10H-zinc sulfide (space group P63mc) (-1.5% biaxial strain in the (11-20) plane) was studied in GGA-PBEsol, where its average volume per atom equals 18.9 Å³/atom. Experiment gives unstrained ZnS (10-layer polytype, P63mc) a volume of 19.76 Å³/atom (diffraction).
PuI2Br6 (space group C2/c) was studied in r2SCAN+rVV10, where its magnitude of ms(Pu) with SOC equals 3.84 μ_B and its total ms (with SOC) equals 3.88 μB per formula unit.
intermetallic La2IrAl3 (space group P63/mmc) was studied in r²SCAN, where its calculated electronic band gap Eg with SOC included equals 0.00 eV.
Within r²SCAN, manganese cobalt silicide (MnCoSi) (space group P63/mmc) (remark: doubtful) is found to have an average volume per atom of 11.8 Å³/atom. As measured, MnCoSi (Pnma) has a volume of 12.34 Å³/atom (diffraction).
Within r2SCAN+U+rVV10, strontium manganese indium chloride (SrMnInCl5) (space group C2/c) is found to have a 3d-projected electron count per Mn site in the occupied bands of 5.2, a VBM-referenced center of mass of the occupied Mn 3d partial DOS of -3.02 eV, a 5s-projected electron count per In site in the occupied bands of 2.0, a VBM-referenced center of mass of the occupied In 5s partial DOS of -1.66 eV, a 5p-projected electron count per In site in the occupied bands of 0.7 and a 3p-projected electron count per Cl site in the occupied bands of 5.7.
Interstitial Si in Ga4SiO8 (space group C2/m) (in the growth that favours it most) was studied in r2SCAN with HSE06 band edges, where its charge-state +1 formation energy (EF at the VB maximum) equals 1.80 eV, its charge-state 0 formation energy (EF at the VB maximum) equals 5.38 eV and its charge-state -1 formation energy (EF at the VB maximum) equals 9.97 eV.
Cu9O2(SeO3)4Cl6 (space group C2/m) was studied in r2SCAN shifted to the HSE06 gap, where its direct absorption onset at α = 1 μm⁻¹ equals 2.88 eV, its calculated energy difference ΔE (absorption onset minus band gap) equals 0.12 eV, its direct absorption onset at α = 10 μm⁻¹ equals 3.42 eV, its 589 nm absorption coefficient due to k-conserving transitions equals 0.00 per μm and its photovoltaic efficiency limit of a 0.5 μm film from direct optical transitions equals 4.5 %.
La2BiAsO6 (space group Cmc21) was studied in r²SCAN, where its DOS effective mass md* of the conduction band equals 1.1 m0, its NC (300 K) equals 3e+19 cm⁻³, its CB1–CB2 separation equals 0.85 eV, its effective hole mass equals 6.5 m0, its DOS effective mass m*_DOS (holes) equals 6.9 m0 and its VB effective density of states at 300 K equals 4.5e+20 cm⁻³.
beta-BaZn2As2 was studied in HSE06 with spin–orbit coupling, where its undoped a-axis Seebeck coefficient at 300 K equals -366 uV/K, its undoped a-axis Seebeck coefficient at 600 K equals -248 uV/K, its undoped a-axis Seebeck coefficient at 900 K equals -191 uV/K, its intrinsic Scc(300 K) equals 526 uV/K, its intrinsic Scc(600 K) equals 325 uV/K and its intrinsic Scc(900 K) equals 247 uV/K.
Holes in BeZnSn2As4 (space group I-42m) was studied in r2SCAN with spin–orbit coupling (remark: The undoped crystal's own electrons and holes change the coefficient by 10 μV/K or more up to 10¹⁸ per cm³ at 600 K and up to 10¹⁹ at 900 K, and the second set's often at heavier doping and lower temperature too. Those values, of which some even have their sign reversed, hang on the gap, and on giving electrons and holes the same relaxation time. r2SCAN usually makes a gap too narrow. HSE06 gives these bands a gap of 0.73 eV), where its Seebeck coefficient (1e+18 cm⁻³ doping, 900 K) equals -94 uV/K, its Seebeck coefficient (1e+19 cm⁻³ doping, 900 K) equals 284 uV/K, its Seebeck coefficient (1e+20 cm⁻³ doping, 900 K) equals 234 uV/K and its Seebeck coefficient (1e+21 cm⁻³ doping, 900 K) equals 106 uV/K.
Within r2SCAN+U shifted to the HSE06 gap, magnesium iron chromium oxide (Mg14FeCrO16) (space group Pmmm) is found to have a refractive index at 589 nm for light polarized along a of 1.77, a refractive index along the b axis at 589 nm of 1.75 and a n (E ∥ c, λ = 589 nm) of 1.75.
Rb2MnS2 (space group Ibam) (at 300 K) was studied in r2SCAN+rVV10, where its cutoff frequency for 50% of the phonon heat transport equals 33 cm^-1 and its cutoff frequency for 90% of the phonon heat transport equals 122 cm^-1.
Within r2SCAN+rVV10 shifted to the HSE06 gap, Ba2HBr2F (space group P-4m2) is found to have a refractive index perpendicular to the c axis at 589 nm of 1.89 and a n (E ∥ c, λ = 589 nm) of 1.88.
Ca2Cu5Zn4 (space group Fmmm) was studied in r²SCAN, where its Ca-site Vzz equals 2.25 ×10²¹ V/m², its η of the EFG at Ca equals 0.39, its Ca quadrupolar coupling magnitude equals 2.22 MHz, its highest Ca NQR frequency equals 0.469 MHz, its Zn-site Vzz equals -4.62 ×10²¹ V/m² and its η of the EFG at Zn equals 0.35.
Within r²SCAN, Sc8AsP3Te4 (space group R-3m) is found to have an As-site Vzz of 0.16 ×10²¹ V/m², a η of the EFG at As of 0.00, an As quadrupolar coupling magnitude of 1.18 MHz, a highest As NQR frequency of 0.592 MHz, a P-site Vzz of -0.13 ×10²¹ V/m² and a η of the EFG at P of 0.21.
Within r²SCAN, NiIrZn (space group I4mm) is found to have an average volume per atom of 12.8 Å³/atom.
magnesium ruthenium phosphide (MgRu2P2) (space group I4/mmm) was studied in r²SCAN, where its wavelength at the reflectance minimum equals 720 nm and its reflectance at the dip equals 38 %.
Within r2SCAN+rVV10, Cs4CaGe3Br12 (space group Im-3m) is found to have a nearest-neighbour bond length d(Ge–Br) of 2.73 Å, a nearest-neighbour bond length d(Ca–Br) of 2.81 Å and a nearest-neighbour bond length d(Cs–Br) of 3.92 Å.
Within r²SCAN, zinc thioaluminate (space group I-42m) is found to have a DOS effective mass md* of the conduction band of 0.94 m0, a NC (300 K) of 2.3e+19 cm⁻³, a CB1–CB2 separation of 0.00 eV, an effective hole mass of 1.1 m0, a DOS effective mass m*_DOS (holes) of 6.8 m0 and a VB effective density of states at 300 K of 4.5e+20 cm⁻³.
Within r2SCAN+rVV10, GaHI4 (space group P-1) is found to have a Ga-site Vzz of -5.54 ×10²¹ V/m², a η of the EFG at Ga of 0.83, a Ga quadrupolar coupling magnitude of 22.9 MHz, a highest Ga NQR frequency of 12.7 MHz, a H-site Vzz of 0.46 ×10²¹ V/m² and a η of the EFG at H of 0.06.
TaPt2Se3Te3 (space group P3m1) was studied in v2-sregTM, where its near-Fermi-level density of states (DOS, window half-width ≈ 0.2 eV) equals 0.444 states/eV per atom.
the InAlAs2(001)–scandium monosilicide interface was studied in r2SCAN with HSE06 band edges (remark: this method failed a lab check: a barrier's change between two contacts on one III–V crystal; this method failed a lab check: a barrier's change between two nitrides or other such compounds on Si or Ge), where its φBn equals 0.275 eV and its φBp equals 1.08 eV.
Within r2SCAN+rVV10, CsBSe3 (space group Cc) is found to have a formation enthalpy of -0.70 eV per atom.
Yb2Pd(BO3)2 (space group P-1) was studied in r²SCAN, where its nearest-neighbour bond length d(B–O) equals 1.37 Å, its nearest-neighbour bond length d(Pd–O) equals 2.19 Å and its nearest-neighbour bond length d(Yb–O) equals 2.29 Å.
pyrochlore ytterbium titanate was studied in GGA-PBEsol, where its unit-cell parameter a equals 9.995 Å. When Yb2Ti2O7 (Fd-3m) is measured, a = 10.03 Å (cubic pyrochlore, 300 K, powder X-ray diffraction).
Within HSE06, a random alloy of ZrSe0.75S2.25 (space group P21/m) is found to have a calculated electronic band gap Eg with SOC included of 1.76 eV, a calculated direct band gap of 1.86 eV and a calculated bowing constant of the band gap of 0.40 eV.
Sc3S4 (space group Cmmm) was studied in HSE06 (remark: doubtful: it includes the strain energy of another functional's geometry), where its formation enthalpy equals -2.14 eV per atom.
intermetallic TiNb4Zn (space group P4/mmm) was studied in r²SCAN, where its Ti 3d contribution to N(EF) in states per eV per Ti atom equals 1.53, its Nb 4d contribution to N(EF) in states per eV per Nb atom equals 1.21 and its Zn 3d contribution to N(EF) in states per eV per Zn atom equals 0.026.
cubic barium oxide (100) on tetragonal copper indium sulfide (101) was studied in r2SCAN+rVV10 with HSE06 band edges, where its valence band offset (film relative to the substrate) equals 0.397 eV and its conduction band offset (film relative to the substrate) equals 2.44 eV.
Within GGA-PBEsol, intermetallic CaAg2 (space group C2/c) is found to have an average volume per atom of 22.3 Å³/atom. In experiments on CaAg2 (Imma), the volume is 23.05 Å³/atom (diffraction).
intermetallic BaCa3Pt (space group I4mm) was studied in r2SCAN+rVV10, where its total DOS at the Fermi energy calculated with SOC equals 0.41 per eV per atom.
Ba2SeS6 (space group P-1) was studied in r2SCAN with spin–orbit coupling, where its spin splitting of the valence band equals 0.00 meV, its k-linear spin-splitting coefficient of the valence band equals 0.00 eV Å, its conduction band spin-splitting energy equals 0.00 meV and its spin-splitting strength α in the conduction band equals 0.00 eV Å.